Computed values

| Crystal | Symmetry | observed | Functional | Result |
|---|---|---|---|---|
| Cs4PtCN2 | #12 | - | HSE06 hybrid DFT | calculated least direct gap 2.52 eV |
| K3SnSb3 | #8 | - | HSE06 hybrid DFT | calculated least direct gap 0.19 eV |
| α-Sr2VO4 | - | Sr2VO4 (I4/mmm): band gap = 0.2 eV (film, optical conductivity) | r2SCAN+U | calculated least direct gap 1.01 eV |
| NaLi5Sb2 | #123 | - | HSE06 hybrid DFT | calculated least direct gap 1.18 eV; calculated band gap with spin-orbit coupling 0.80 eV |